DFT results

Compound  Space group  System  Theory  Remark  Result  measured
SrCu2O2  I4_1/amd  -  r²SCAN  -  unit cell dimension a 5.458 angstrom; c 9.803 angstrom  a = 5.469, c = 9.826 Å (powder)
CaBi4O9  P2/c  at 300 K  r²SCAN  -  lattice contribution to the thermal conductivity 1.6 W m⁻¹ K⁻¹; phonon thermal conductivity of the isotopically pure crystal 1.6 W m⁻¹ K⁻¹; lattice contribution to the thermal conductivity with 100 nm grains 1.3 W m⁻¹ K⁻¹; lattice thermal diffusivity 0.66 mm²/s; heat capacity at constant volume (C_v) 2.34 MJ/(m³ K); heat-capacity-weighted anharmonic linewidth-to-frequency ratio in percent 4.3  -
FeSc7W12O48  P1  pH: 7  a Pourbaix diagram (r2SCAN, with tabulated energies of ions and oxides)  -  Gibbs free energy relative to the stable Pourbaix phases at 1.23 V and pH 7 0.04 eV per atom; dissolved plus gaseous atom fraction on an O- and H-free basis (pH = 7, E = 1.23 V) 54 %; volume ratio of oxygen-containing solid products to the parent phase at pH 7 and 1.23 V 0.2  -
Sn3TeSe2  P2_1/c  temperature: 300  Boltzmann equation in PET-MAD, on a structure that the potential relaxed and DFT didn't  -  direction-averaged lattice thermal conductivity at 300 K from the phonon BTE with a machine-learning interatomic potential 1.05 W m⁻¹ K⁻¹; lattice thermal conductivity (LTC) along the highest-LTC direction, MLFF-based BTE, 300 K 1.62 W m⁻¹ K⁻¹; MLIP-BTE phonon thermal conductivity at 300 K, minimised over all directions 0.44 W m⁻¹ K⁻¹; highest-to-lowest directional ratio of lattice thermal conductivity κ_l at 300 K obtained by solving the BTE with a machine learning potential (MLP) 3.66; direction-averaged LTC in the isotopically pure limit at 300 K (MLP-based phonon BTE) 1.07 W m⁻¹ K⁻¹; mean relative phonon linewidth at 300 K (BTE, machine-learning potential) 1.79 %  -
Hf2TiNi4As4  Pm  -  r²SCAN  -  elastic stiffness constant C44 85.6 GPa; elastic stiffness constant C55 67.6 GPa; elastic stiffness constant C66 77.8 GPa; elastic stiffness constant C15 6.2 GPa; elastic stiffness constant C25 2.5 GPa; elastic stiffness constant C35 8.6 GPa  -
MgTeO4  P21/c  -  r²SCAN  -  root-mean-square displacement of Mg along one axis at 298 K 0.074 angstrom; root-mean-square displacement of Te along one axis at 298 K 0.050 angstrom; root-mean-square displacement of O along one axis at 298 K 0.074 angstrom  -
Hf2V3Al  R-3m  -  r²SCAN  -  average Bader charge of Hf 0.96 e; average Bader charge of V -0.38 e; average Bader charge of Al -0.79 e  -
GeS  P4/m  -  r2SCAN+rVV10  -  per-atom electron population of the occupied Ge(4s) states 1.7; occupied Ge 4s band center relative to the valence band maximum -6.82 eV; per-atom electron population of the occupied Ge(4p) states 2.0; per-atom electron population of the occupied S(3p) states 4.4; occupied S 3p band center relative to the valence band maximum -3.32 eV  -
HfCuGe  I4/mmm  electrons as charge carriers  r2SCAN with spin–orbit coupling  The undoped crystal's own electrons and holes change the coefficient by 10 μV/K or more up to 10²¹ per cm³ at 300 K, up to 10²¹ at 600 K and up to 10²¹ at 900 K, and the second set's often at heavier doping and lower temperature too. Those values, of which some even have their sign reversed, hang on the overlap, and on giving electrons and holes the same relaxation time. HSE06 gives these bands no gap  Seebeck coefficient (1e+18 cm⁻³ doping, 900 K) 1 uV/K; Seebeck coefficient (1e+19 cm⁻³ doping, 900 K) 1 uV/K; Seebeck coefficient (1e+20 cm⁻³ doping, 900 K) 1 uV/K; Seebeck coefficient (1e+21 cm⁻³ doping, 900 K) 2 uV/K  -
GaRhS3  Pnma  -  HSE06  -  ε_∞ 6.92; refraction index 2.63; birefringence Δn 0.498; below-bandgap Fresnel reflectance 0.202; electronic polarizability 16.5 Å³ per formula unit  -
Ag6Zn7  R-3m  -  r²SCAN  -  CIE 1976 lightness 87; redness (a*) 1; colour coordinate b* 0.00; C* value in CIELAB color space 1  -
Ti5Rh4Pt  P4/mmm  -  PBEsol  -  average volume per atom 14.6 Å3/atom  -